Computed values

1. Cs₃PaSe₄ in Cmmm: r2SCAN + spin-orbit coupling SOC-induced valence-band spin splitting 0.00 meV, α (VB spin splitting) 0.00 eV Å, spin splitting of the conduction band 0.00 meV, conduction band spin splitting parameter α_c 0.00 eV Å
2. Nb₁₃Au₃ in Amm2: DFT-r2SCAN unscreened plasma frequency 3.72 eV, √⟨v_F²⟩ 3.61 ×10⁵ m/s, bulk resistivity × electron mean free path 13.7 ×10⁻¹⁶ Ω m², lowest free-carrier plasma energy 3.54 eV, largest intraband plasma frequency 3.84 eV, product of bulk resistivity and mean free path (ρ_0λ) along the optimal axis 12.8 ×10⁻¹⁶ Ω m²
3. FrTi₃F₉ in C2/m: r2SCAN+U theoretical bandgap energy 0.00 eV
4. Li2EuGe in Pmmn: DFT-r2SCAN magnetic moment 1.75 μB per atom
5. TiTa₂Si in Cmcm: DFT-r2SCAN bulk modulus K 180 GPa
6. BaCa₂Pt₇B₂ in R3̄m: DFT-r2SCAN CIE L* 79, a* 1, CIELAB yellow-blue coordinate b* 7, metric chroma C*_ab 7
7. RhPd₂Pt in P6₃/mmc: DFT-r2SCAN electric field gradient V_zz at Rh 1.50 ×10²¹ V/m², asymmetry parameter η of the Rh EFG tensor 0.00, electric field gradient V_zz at Pd 2.58 ×10²¹ V/m², asymmetry parameter η of the Pd EFG tensor 0.00, size of the Pd NMR quadrupolar coupling C_Q 41.1 MHz, highest ν_NQR(Pd) 12.3 MHz
8. Mn₂ZrTe₄ in C2/m: r2SCAN+rVV10 Pugh's ductility index (B/G) 1.80, v_l 3.59 km s⁻¹, transverse sound velocity 2.03 km s⁻¹, average acoustic velocity 2.26 km s⁻¹, Debye temperature θ_D 224 K, minimal lattice thermal conductivity (k_min) 0.47 W/m-K
9. Bi₂O₃ in Pa3̄: DFT-r2SCAN density ρ 8.49 g/cc, cohesion energy 3.87 eV per atom; vs lab value: Bi2O3 (P21/c): cohesive energy 3.61 eV per atom (heats of formation); Bi2O3 (bismite, P21/c): density 9 g/cm³
10. Ag₂MgSiS₄ in I4̄: DFT-r2SCAN formation energy relative to the convex hull 6 meV per atom, cohesion energy 3.78 eV per atom, density ρ 3.80 g/cc
11. CoI₂O₆ in P2₁: DFT-HSE06 theoretical bandgap energy 4.01 eV; vs lab value: band gap 3.7 eV (powder, optical absorption edge)
12. Cmc21 Zn2PN3(100) on I4/mmm Ba2ZrO4(110): r2SCAN+rVV10 work of separation 1.30 J/m^2, minimum distance across the interface d_min 1.93 Å, interfacial dipole 0.96 eV
13. RbGeBr2I in P21/m: DD-r2SCANH theoretical largest energy gap near the Fermi level 4.617 eV, theoretical energy of the lowest unoccupied state relative to the highest occupied state 4.617 eV
14. RbPdF4 in C2/c: DFT-r2SCAN m_e* (DOS) 2.3 mₑ, CB effective density of states at 300 K 8.9e+19 per cm³, E(next same-spin CB) − E(lowest CB) 0.00 eV, effective mass of holes 2.5 mₑ, hole density-of-states effective mass 3.4 mₑ, valence-band effective DOS at 300 K 1.6e+20 per cm³
15. ScPSe4 in C2/m: r2SCAN+rVV10 RMS atomic displacement (Se, a axis, 298 K) 0.114 Å, Se rms displacement from equilibrium along b, ⟨u_b²⟩^(1/2), at 298 K 0.136 Å, rms displacement of Se along c at 298 K 0.135 Å
16. rock salt UO: vdW-DF-cx spin moment per U atom 1.49 μB